Formula	Symmetry	Case	Functional	Remark	Result	experimental value
Cs3Sc2NpSe6	C2/m	-	r²SCAN+rVV10	-	electrons per atom (filled shells, Cs 5p) 6.0; band centre from the valence band top (filled shells, Cs 5p) -9.57 eV; electrons per atom (filled shells, Sc 3d) 1.6; electrons per atom (filled shells, Np 6d) 1.9; electrons per atom (filled shells, Np 5f) 4.2; band centre from the valence band top (filled shells, Np 5f) -0.35 eV	-
V4O7	P-1	-	AM05	-	volume 9.5 Å³ per atom	volume 9.82 Å³/atom (diffraction)
Ga2SrI8	C2/m	-	r²SCAN+rVV10 shifted to the HSE06 gap	-	onset of direct absorption at 1 per μm 3.40 eV; calculated onset above band gap 0.14 eV; onset of direct absorption at 10 per μm 3.77 eV; direct absorption at 589 nm 0.00 per μm; efficiency of an ideal solar cell 0.5 μm thick by direct absorption 1.7 %	-
SnCrCuS4	Imma	-	DFT-r2SCAN	-	distance to the next valence band of its spin 0.00 eV	-
Ti4ZnAlN2	P-6m2	-	DFT-r2SCAN	-	electrons per atom (filled shells, Ti 3d) 2.8; band centre from the Fermi level (filled shells, Ti 3d) -2.40 eV; electrons per atom (filled shells, Zn 3d) 9.9; band centre from the Fermi level (filled shells, Zn 3d) -7.02 eV; electrons per atom (filled shells, Al 3p) 2.4; band centre from the Fermi level (filled shells, Al 3p) -2.93 eV	-
BiPd9Mg2	P4/mmm	-	DFT-r2SCAN	-	unscreened plasma energy of free electrons 3.93 eV; least unscreened plasma energy over polarisations 3.82 eV; plasmonic quality −ε1/ε2 at 633 nm 0.28; sunlight absorbed by an opaque piece 35 %; daylight through a 10 nm film 19 %; width of hyperbolic range 0.00 eV	-
NbCu2EuSr2O8	I4/mcm	-	r²SCAN+U	-	electrons per atom (filled shells, Nb 4d) 2.5; band centre from the valence band top (filled shells, Nb 4d) -4.54 eV; electrons per atom (filled shells, O 2p) 5.1; band centre from the valence band top (filled shells, O 2p) -2.86 eV	-
C12H20CuN12Na2O18	P-1	-	r²SCAN+rVV10	-	elastic constant (C24) 21.0 GPa; elastic constant (C25) 4.3 GPa; elastic constant (C26) -4.8 GPa; elastic constant (C34) -3.3 GPa; elastic constant (C35) 20.2 GPa; elastic constant (C36) -11.0 GPa	-
ScNaCs2H6	-	(110)-oriented film, ca. 9 Å thick, outermost hydrogen exchanged for iodine	optB88-vdW	-	work function 3.31 eV	-
Ga2NiMn	P4/mmm	-	DFT-r2SCAN	-	interband ε2 (0.5 eV) 33; interband ε2 (0.75 eV) 24; interband ε2 (1 eV) 20; interband ε2 (1.25 eV) 16; interband ε2 (1.5 eV) 15; interband ε2 (2 eV) 16	-
Ba2IrPtIn4	Amm2	-	PET-OMat-S (machine-learned potential)	without LO-TO splitting	highest zone-center phonon 140 cm⁻¹	-
Al4CuW	I4/mmm	-	DFT-PBEsol	-	lowest optical phonon at the zone centre (negative if imaginary) 49.55 cm⁻¹; resistivity from phonons at 300 K (in the basal plane) 10.23 μΩ cm; resistivity from phonons at 300 K (along c) 9.713 μΩ cm; electron-phonon coupling constant λ 0.165; electrons' mean free path at 300 K 25.54 nm	-
SnGe2Se6	C2/c	-	DFT-PBEsol	-	transverse speed of sound in a polycrystal 1.493 km/s; elastic Debye temperature 163.3 K	-
Mn4Hf3Si4	Immm	-	DFT-r2SCAN	-	nearest neighbours (Mn–Si) 2.38 Å; nearest neighbours (Hf–Si) 2.78 Å	-
NdBa2SbO6	R-3	-	DFT-r2SCAN	-	highest polar longitudinal frequency 697 cm-1	-
PdSmAs	P63mc	electron transport	r²SCAN+SOC	The undoped crystal's own electrons and holes change the coefficient by 10 μV/K or more up to 10²¹ per cm³ at 300 K, up to 10²¹ at 600 K and up to 10²¹ at 900 K, and the second set's often at heavier doping and lower temperature too. Those values hang on the overlap, and on giving electrons and holes the same relaxation time. r2SCAN can close a real gap. In the DFT code and without spin-orbit coupling, HSE06 gives these bands no gap	Seebeck coefficient at 300 K (doping 1e+18 per cm³) -13 μV/K; Seebeck coefficient at 300 K (doping 1e+19 per cm³) -13 μV/K; Seebeck coefficient at 300 K (doping 1e+20 per cm³) -17 μV/K; Seebeck coefficient at 300 K (doping 1e+21 per cm³) -36 μV/K	-
Na3Sc2(BO3)3	R-3c	-	DFT-r2SCAN	-	electrons per atom (filled shells, Sc 3d) 1.2; band centre from the valence band top (filled shells, Sc 3d) -3.37 eV; electrons per atom (filled shells, B 2p) 1.1; band centre from the valence band top (filled shells, B 2p) -4.39 eV; electrons per atom (filled shells, O 2p) 5.0; band centre from the valence band top (filled shells, O 2p) -2.75 eV	-
CaAs2S4	P1	-	r²SCAN+rVV10 and r²SCAN	-	strongest Raman line 272 cm-1; strongest Raman line percent of area 22; strongest Raman line efficiency 7400 ×10⁻⁹ per cm per sr; total Raman efficiency 33000 ×10⁻⁹ per cm per sr; mean electronic permittivity 7.25	-
In2Mg6N	P4/mmm	-	MACE-MPA-0 (machine-learned potential)	-	lowest optical phonon at the zone centre (negative if imaginary) 75.93 cm⁻¹	-
GaRuNi14	Amm2	-	DFT-r2SCAN	-	electrons per atom (filled shells, Ni 3d) 8.8; band centre from the Fermi level (filled shells, Ni 3d) -2.27 eV; electrons per atom (filled shells, Ru 4d) 7.5; band centre from the Fermi level (filled shells, Ru 4d) -3.04 eV; electrons per atom (filled shells, Ga 4s) 1.2; band centre from the Fermi level (filled shells, Ga 4s) -8.05 eV	-
CuBa2Si2O7	P-421m	-	DFT-r2SCAN	-	highest mode slope 6.2 cm-1/GPa; highest mode Gruneisen parameter 0.58; least Gruneisen parameter of modes from 50 cm-1 -0.6; bulk modulus 92 GPa	-
GaMgRbF6	Imma	-	DFT-r2SCAN	-	field gradient Vzz (Rb) -0.82 ×10²¹ V/m²; field gradient's asymmetry (Rb) 0.00; quadrupole coupling size (Rb) 2.64 MHz; highest NQR line (Rb) 1.32 MHz; field gradient Vzz (Mg) -1.37 ×10²¹ V/m²; field gradient's asymmetry (Mg) 0.19	-
Ag2RhBa4	C2/m	-	DFT-r2SCAN	-	wavelength (dip in reflectance) 420 nm; reflectance (dip in reflectance) 47 %	-
Zr4CN3	R-3m	+4.5% shear strain between [0001] and [1-100]	DFT-r2SCAN	-	lowest optical phonon at the zone centre (negative if imaginary) 112.3 cm⁻¹	-